monoclinic Sr$_2$NiPoO$_6$ (#12); r2SCAN+U; total magnetic moment per atom 0.0 Bohr magnetons per atom
orthorhombic ordered Ba$_{0.5}$Sr$_{0.5}$ZrO$_3$ (#38), (100) biaxial strain, ε = +1.6%; GGA-PBE; atomic volume 15 Å^3/atom
hexagonal Cs$_2$KBi (#194); r2SCAN+rVV10; crystal density 4.13 g/cm^3; energy relative to the most stable decomposition products 11 meV atom⁻¹; E$_{coh}$ per atom 1.79 eV per atom
orthorhombic LiSbO$_3$ (lithium antimonate) (#52); r²SCAN; relative coherence contribution to the lattice thermal conductivity at room temperature (r2SCAN) 9 %; ratio of maximum to minimum directional lattice thermal conductivity at room temperature from the Boltzmann transport equation with the r2SCAN functional 1.43; smallest eigenvalue of the κ$_L$ tensor at room temperature (r2SCAN-BTE) 4.31 W/mK; mean relative phonon linewidth at room temperature (r2SCAN) 3.8 %; r2SCAN-BTE phonon thermal conductivity at room temperature, maximised over all directions 6.14 W/mK; thermal-conductivity-weighted median phonon mean free path at room temperature from r2SCAN BTE calculations 31.1 nm
monoclinic Hf$_2$CoP (#11); GGA-PBE; crystal density 11.47 g/cm^3; mean nearest-neighbour distance 2.469 Å; unit-cell parameter a 5.184 Å; unit cell dimension b 3.592 Å; unit cell dimension c 7.376 Å; lattice angle β of the conventional cell 109.6 °; vs observed: a = 5.224, b = 3.679, c = 7.067 Å (experimental cell quoted from ICSD 84827, on the paper's own axes)
orthorhombic ZrW$_2$B$_4$ (#71); GGA-PBEsol; total magnetic moment per atom 0.0 Bohr magnetons per atom
KMgP (P4/nmm); HSE; total magnetic moment per atom 0.0 Bohr magnetons per atom
crystal of MoTe$_2$ grown at anion share 0.3 and a temperature of 800 °C, with niobium doping of 10^18.5 per cm³; VASP (PBEsol) (remark: in holes, at the solubility limit); common logarithm of the doping limit per cubic centimetre 21.20
KAgO (I4/mmm); GGA-PBE; atomic volume 23 Å^3/atom; vs observed: volume = 22.40 Å³/atom (diffraction)
cubic ordered BaZr$_{0.5}$Ti$_{0.5}$O$_3$ (#225), (110) biaxial strain, ε = +0.8%; GGA-PBEsol; average ε$_∞$ 5.691; mean long-wavelength refractive index 2.386
trigonal MgGa$_2$Br$_8$ (#147); HSE; calculated direct band gap 3.90 eV
B2 PtAl (#221); r2SCAN, for the best-conducting or the mean polarisation; energy of the lowest-lying plasmon mode for the most conducting or the mean polarization 19.66 eV
Zn3ONBr (P3m1); r2SCAN+rVV10; total magnetic moment per atom 0.0 Bohr magnetons per atom
YCu (Pm-3m); GGA-PBE; density of electronic states g(E) within roughly 0.2 eV on either side of the Fermi level 0.587 states/eV per atom; average Fermi velocity 5.808 10⁵ m/s; shear modulus (VRH average) 35.21 GPa; E$_{VRH}$ 90.41 GPa; C$_{11}$ 114.2 GPa; C$_{12}$ 47.46 GPa; vs observed: C11 = 113.4 GPa (300 K, experiment quoted from Morris et al. 2004), C12 = 48.4 GPa (300 K, experiment quoted from Morris et al. 2004)
half-Heusler YNiSb, under uniaxial strain of -1.5% in the [001] direction; GGA-PBEsol; lowest optical phonon frequency at Γ (imaginary shown as negative) 173.6 cm^-1; mean phonon thermal conductivity κ$_{ph}$ at a temperature of 300 K 9.930 W/mK; κ$_{ph}$(300 K) perpendicular to the c axis 9.515 W/mK; κ$_L$,c(300 K) 10.76 W/mK; direction-averaged lattice contribution to the thermal conductivity at room temperature with every element isotopically pure 10.19 W/mK; vs observed: unstrained YNiSb (F-43m): thermal conductivity = 2.3 W/(m K) (300 K, lattice part)
trigonal K$_2$GeTeO$_6$ (#163); r2SCAN+rVV10; atomic volume 14 Å^3/atom